First-principles data

r²SCAN+rVV10 run on Au₃Sn₂Bi₂ [C2/m] finished: energy above the hull (EAH) = 24 meV per atom, atomization energy per atom = 3.41 eV per atom, electronic density of states at the Fermi level N(E_F) = 0.35 per eV per atom, band-structure Sommerfeld coefficient γ_band = 5.74 mJ/(mol K²), ρ_calc = 11.6 g/cm³, formation energy per atom including spin-orbit coupling = -0.053 eV per atom
PET-MAD, harmonic, on a structure that the potential relaxed and DFT didn't run on Ir₂MoO₇ [P2₁/c] finished: MLIP ratio of the top to the bottom of the first phonon gap (1 if gapless) = 1.02, MLIP zero-point energy E_ZPE = 75.0 meV per atom, vibrational contribution to the entropy at T = 298 K (ML potential) = 173 J/(mol K)
DFT (PBEsol) run on thortveitite-type cadmium pyrovanadate (Cd2V2O7) finished: directionally averaged linear coefficient of thermal expansion (CTE) at 300 K = 3.325 ppm/°C, thermodynamic Grüneisen parameter γ_th at 300 K = 0.400, isobaric heat capacity at 300 K = 210.5 J/(mol K), entropy at 298.15 K = 256.5 J/(mol K); vs measured: heat capacity = 223 J/(mol K) (320 K, differential scanning calorimetry)
r²SCAN+U run on YCrTeO6 [P-31c] finished: heat capacity C_v at 50 K = 18.0 J/(mol K), heat capacity C_v at 100 K = 56.7 J/(mol K), heat capacity C_v at 200 K = 122.4 J/(mol K), heat capacity C_v at 298 K = 162.9 J/(mol K), heat capacity C_v at 600 K = 205.2 J/(mol K), heat capacity C_v at 1000 K = 216.9 J/(mol K)
r2SCAN meta-GGA run on Y₂Co₁₂Si₇ [P-6] finished: energy above the hull (EAH) = 36 meV per atom, atomization energy per atom = 5.11 eV per atom, electronic density of states at the Fermi level N(E_F) = 0.57 per eV per atom, band-structure Sommerfeld coefficient γ_band = 28.1 mJ/(mol K²), ρ_calc = 6.94 g/cm³
r2SCAN meta-GGA run on Ag3Al [P-6m2] finished: entropy at 298.15 K = 155.52 J/(mol K)
r2SCAN meta-GGA run on Sr₃Pd₂Al₉ [Immm] finished: energy above the hull (EAH) = 67 meV per atom, atomization energy per atom = 3.72 eV per atom, electronic density of states at the Fermi level N(E_F) = 0.38 per eV per atom, band-structure Sommerfeld coefficient γ_band = 12.5 mJ/(mol K²), ρ_calc = 4.04 g/cm³
r²SCAN+rVV10 run on Nb₃VSe₈ [R-3m] finished: energy above the hull (EAH) = 37 meV per atom, atomization energy per atom = 4.84 eV per atom, electronic density of states at the Fermi level N(E_F) = 0.31 per eV per atom, band-structure Sommerfeld coefficient γ_band = 8.9 mJ/(mol K²), ρ_calc = 5.93 g/cm³
r2SCAN meta-GGA run on LiPa₂PuS₄ [P2/m] finished: energy above the hull (EAH) = 39 meV per atom, atomization energy per atom = 5.49 eV per atom, electronic density of states at the Fermi level N(E_F) = 0.49 per eV per atom, band-structure Sommerfeld coefficient γ_band = 9.12 mJ/(mol K²), ρ_calc = 8.32 g/cm³, formation energy per atom including spin-orbit coupling = -1.812 eV per atom
PBEsol+DMFT run on FeGa₂Si [P6₃/mmc], -2.4% biaxial strain parallel to (0001) finished: electronic specific heat coefficient = 4.320 mJ/(mol K²)
PBEsol+DMFT run on NiAuSn₂ [Pmmn] finished: electronic specific heat coefficient = 4.296 mJ/(mol K²)
r²SCAN+rVV10 run on MgZnSe₂ [Pmn2₁] finished: heat capacity C_v at 50 K = 31.2 J/(mol K), heat capacity C_v at 100 K = 61.2 J/(mol K), heat capacity C_v at 200 K = 86.0 J/(mol K), heat capacity C_v at 298 K = 92.8 J/(mol K), heat capacity C_v at 600 K = 98.0 J/(mol K), heat capacity C_v at 1000 K = 99.2 J/(mol K)